First-principles data

Crystal & Symmetry & System & Method & Result & observed \\
\hline
periclase (MgO) & - & shear strain of +2.25% between the [001] and [110] directions & PBE+D4 & computed minimum vertical band gap 4.597 eV & unstrained MgO (Fm-3m): band gap 7.8 eV \\
monoclinic CrSbTe & #14 & - & r²SCAN+rVV10 & volume 25 Å³ per atom & - \\
orthorhombic MgSe$_2$O$_5$ & #60 & neutral O monovacancy (site 2 of 3), 32-site supercell, all Δμ = 0 relative to the elemental phases & MACE-MPA-0 (machine-learned potential) & formation energy E$_f$ 2.6 eV & - \\
orthorhombic LuLaPbS$_4$ & #62 & - & DFT (PBEsol) & formation energy per atom -1.7 eV atom⁻¹ & - \\
hcp Hf & #194 & - & r2SCAN meta-GGA & ab-plane electron-phonon resistivity at 300 K 27.74 μΩ·cm; phonon resistivity ρ$_{ph}$ parallel to c at T = 300 K 26.35 μΩ·cm; e-ph coupling constant 0.383; electron mean free path at 300 K 5.541 nm & resistivity 32 μΩ cm (hexagonal, single crystal, in the basal plane, 273 K), resistivity 32.7 μΩ cm (hexagonal, single crystal, along c, 273 K), electron–phonon coupling constant 0.34 (by McMillan's formula, from Tc and Debye temperature, mu* = 0.13) \\
rhombohedral AlInO$_3$ & #160 & - & HSE06 hybrid DFT & computed E$_{gap}$ 3.9 eV & - \\
rhombohedral BiSrRb & #166 & - & r2SCAN meta-GGA & computed minimum vertical gap between the valence and conduction bands 1.15 eV & - \\
CaZn2Sb2 & P-3m1 & -1% biaxial strain in the (0001) plane & DFT (PBE) & density of electronic states g(E) within roughly 0.2 eV on either side of the Fermi level 0.029 states/eV per atom & - \\
trigonal Mg$_4$SeTe$_3$ & #156 & (11-20) face, 4.5 Å thick film & DFT (PBE) & surface energy per unit area 0.3 J/m² & - \\
tetragonal Zn$_2$Rh$_4$CsP$_2$ & #123 & - & r2SCAN meta-GGA & formation energy per atom -0.6 eV atom⁻¹ & - \\
CeSc3(BO3)4 & R32 & - & r2SCAN meta-GGA & net magnetic moment μ 0.1 μB per atom & - \\
hexagonal LiBC & #187 & - & DFT (PBE) & density 2.13 g/cm3; cohesive energy 5.61 eV atom⁻¹; DOS at the Fermi level 0.04 per eV per atom & - \\